Calculated properties

crystal & symmetry & experiment & method & result \\
\hline
Gd2W4O15 & P2_1/c, #14 & - & r²SCAN & main component Vzz of the EFG tensor at Gd 7.93 ×10²¹ V/m²; asymmetry parameter of the electric field gradient at Gd 0.40; size of the Gd NMR quadrupolar coupling CQ 243 MHz; frequency of the uppermost Gd NQR line 125 MHz \\
BaCu2GeS4 & P3_121, #152 & BaCu2GeS4 (P31): volume = 21.65 Å³/atom (diffraction) & r2SCAN0 & volume per atom 21.7 Å^3/atom \\
AgSbTe2 & R3m & - & r2SCAN+rVV10 & rigidity modulus 8 GPa; Young's modulus 23 GPa \\
ScZrAl6 & Fm-3m & - & r²SCAN & mass density 3.63 g cm⁻³; formation energy ΔEcp relative to the most competing phases 5 meV/atom; cohesive energy 4.41 eV/atom; DOS at EF 0.28 per eV per atom \\
Mo2N (001) deposited on NbFeSb (100) & - & - & r2SCAN+rVV10 & minimum interfacial distance 2.59 angstrom; interfacial dipole -0.04 eV \\
BeAlSiO4(OH) & P21/c & bulk modulus = 159 GPa (euclase, single crystal, isothermal, pressure derivative assumed 4, static compression) & r²SCAN & bulk modulus 158 GPa \\
LaPtGe & I41md & electron–phonon coupling constant = 0.67 (tetragonal LaPtSi-type, ordered ternary variant of alpha-ThSi2, by McMillan's formula, specific heat and Tc) & PBEsol & phonon contribution to the basal-plane electrical resistivity at room temperature 138.1 μΩ-cm; phonon-limited resistivity along the c axis at room temperature 138.0 μΩ-cm; electron-phonon coupling constant λ 0.931; mean free path of electrons at room temperature 1.936 nm \\
LaMg2H7 & P4_12_12, #92 & - & r²SCAN & minimum Mg–H interatomic distance 1.91 angstrom; minimum La–H interatomic distance 2.37 angstrom \\